Task: estimate the BEEF-vdW result for trigonal ZnCaO$_{2}$ (P3$_{1}$21, No. 152).
Answer: calculated smallest direct gap 2.466 eV

Q: What does HSE06+D3 give for trigonal Pt$_{4}$SnS$_{3}$Se$_{7}$ (P3m1, No. 156) (biaxially strained by -0.75% in the (0001) plane)?
A: The calculated smallest direct gap is 1.241 eV, the energy relative to the unstrained cell is 1.410 meV/atom and the mean in-plane stress, positive in tension is -1.418 GPa.

Task: estimate the r2SCAN+rVV10 result for KNa4CuO2Se (P4/mmm) (+1.5% uniaxial strain along [001]).
Answer: calculated smallest direct gap 1.954 eV

Q: What does PBE0 give for triclinic C$_{8}$H$_{8}$N$_{18}$O$_{8}$ (P-1, No. 2)?
A: The calculated smallest direct gap is 3.720 eV.

Q: What does DFT-LDA give for tetragonal Ag$_{2}$SrTe$_{2}$ (I4/mmm, No. 139)?
A: The calculated smallest direct gap is 0.357 eV.

Task: estimate the DFT-LDA result for monoclinic C$_{2}$H$_{12}$F$_{6}$N$_{6}$Ti (C2/m, No. 12) (biaxially strained by +1.2% in the (001) plane).
Answer: calculated smallest direct gap 2.896 eV

Task: estimate the HSE06 hybrid DFT result for Ba4As2HBr (R-3m) (+1.5% biaxial strain in the (0001) plane).
Answer: calculated smallest direct gap 2.006 eV, energy relative to the unstrained cell 2.282 meV/atom and mean in-plane stress, positive in tension 0.663 GPa

Q: What does r2SCAN meta-GGA give for trigonal ZrMgTeO$_{6}$ (P312, No. 149) (biaxially strained by +2% in the (11-20) plane)?
A: The calculated smallest direct gap is 3.111 eV.

Q: What does r2SCAN+rVV10 give for ε-MoO$_{3}$ ([100] axis strained uniaxially by +3%)?
A: The calculated smallest direct gap is 3.446 eV.
In experiments on MoO3 (orthorhombic alpha-MoO3, Pnma), the smallest direct gap is 3.2 eV (nanostructure, diffuse reflectance spectroscopy).

Q: What does HSE06+D3 give for C18H12ClN3O3 (P-1)?
A: The calculated smallest direct gap is 3.123 eV.

Task: estimate the DD-PBE0 result for cubic NbAlMg$_{2}$O$_{6}$ (Fm-3m, No. 225).
Answer: calculated smallest direct gap 3.557 eV

Q: What does DFT (PBEsol) give for CsTlCu₂I₄ (I222)?
A: The calculated smallest direct gap is 2.603 eV.

Task: estimate the TPSSh result for trigonal La$_{2}$GeBr$_{2}$ (P-3m1, No. 164) (sheared by +3.38% between the [1-100] and [11-20] axes).
Answer: calculated smallest direct gap 0.698 eV

Q: What does HSE06 hybrid DFT give for trigonal Ga$_{9}$NAs$_{8}$ (P31m, No. 157) (biaxially strained by +1.6% in the (10-10) plane)?
A: The calculated smallest direct gap is 0.171 eV.

Q: What does SCAN give for orthorhombic CdUO$_{4}$ (Cmmm, No. 65) ([001] axis strained uniaxially by +2.4%)?
A: The calculated smallest direct gap is 2.400 eV.

Q: What does HSE06 hybrid DFT give for double perovskite NbLa$_{2}$LiO$_{6}$ ([001] axis strained uniaxially by +1%)?
A: The calculated smallest direct gap is 5.165 eV.

Q: What does HSE06 hybrid DFT give for K₄ZnSb₂ (R-3m)?
A: The calculated smallest direct gap is 1.484 eV.

Task: estimate the DFT (PBEsol) result for orthorhombic Ga$_{2}$Ca$_{2}$O$_{5}$ (Ima2, No. 46) ([010] axis strained uniaxially by +2.4%).
Answer: calculated smallest direct gap 2.148 eV

Task: estimate the HSE06 hybrid DFT result for tetragonal Bi$_{4}$Pt$_{4}$Zr$_{2}$Hf (I-42m, No. 121) (remark: doubtful: two programs disagree under PBEsol).
Answer: calculated smallest direct gap 1.109 eV

Q: What does rVV10 give for a two-dimensional crystal of CdI2-type SiS$_{2}$ (thickness 1 layer)?
A: The calculated smallest direct gap is 1.924 eV.

Task: estimate the DFT (PBEsol) result for trigonal Mg$_{2}$CaP$_{2}$ (P-3m1, No. 164).
Answer: calculated smallest direct gap 2.351 eV

Q: What does PBE0-1/3 give for trigonal B$_{4}$P$_{3}$Sb (P3m1, No. 156)?
A: The calculated smallest direct gap is 3.193 eV.

Q: What does revPBE0 give for orthorhombic NbKO$_{3}$ (sheared by +4.5% between the [001] and [100] axes) (remark: doubtful: the cells may differ in a second way, such as a distortion that only some of them made, so their differences needn't come from the stated change)?
A: The calculated smallest direct gap is 5.400 eV.

Task: estimate the DFT (PBEsol) result for the (101) surface of tetragonal PdRb$_{2}$Br$_{4}$Cl$_{2}$ (I4/mmm, No. 139) (11.8 Å thick).
Answer: calculated smallest direct gap 0.724 eV

Q: What does AK13 give for NaGaCr2O8 (C2/m) (+2.4% biaxial strain in the (100) plane)?
A: The calculated smallest direct gap is 2.669 eV.

Task: estimate the HSE06 hybrid DFT result for monoclinic BiScO$_{3}$ (Cc, No. 9) (biaxially strained by +1.5% in the (001) plane).
Answer: calculated smallest direct gap 4.226 eV, energy relative to the unstrained cell 3.117 meV/atom and mean in-plane stress, positive in tension 2.383 GPa

Task: estimate the DFT (PBEsol) result for SnSi7C8 (R3m).
Answer: calculated smallest direct gap 2.188 eV

Task: estimate the RS-DDH result for tetragonal ordered Cs$_{0.25}$K$_{0.25}$Rb$_{0.5}$MgBi (I4mm, No. 107).
Answer: calculated smallest direct gap 1.041 eV

Task: estimate the HSE06 hybrid DFT result for trigonal ordered Hg$_{0.25}$Zn$_{0.75}$S (P3m1, No. 156).
Answer: calculated smallest direct gap 1.882 eV

Task: estimate the r2SCAN meta-GGA result for monoclinic Ag$_{5}$Te$_{2}$Cl (C2/m, No. 12).
Answer: calculated smallest direct gap 1.325 eV

Q: What does HSE06 hybrid DFT give for tetragonal PdCa$_{2}$H$_{4}$ (I4/mmm, No. 139)?
A: The calculated smallest direct gap is 1.345 eV.

Task: estimate the DFT-LDA result for cubic CdNaP (F-43m, No. 216).
Answer: calculated smallest direct gap 0.147 eV